First-principles data

- AuCu$_{2}$SbS$_{4}$ (space group I-42m), uniaxial strain ε = -2% along [001]: PBEsol+D3 calculated band gap 0.00 eV
- K3SmAs2S8 (space group C2/c): PBE+D3 (remark: 4f levels left out) calculated band gap 1.57 eV [measured: band gap = 2.2 eV (UV/vis/NIR spectroscopy)]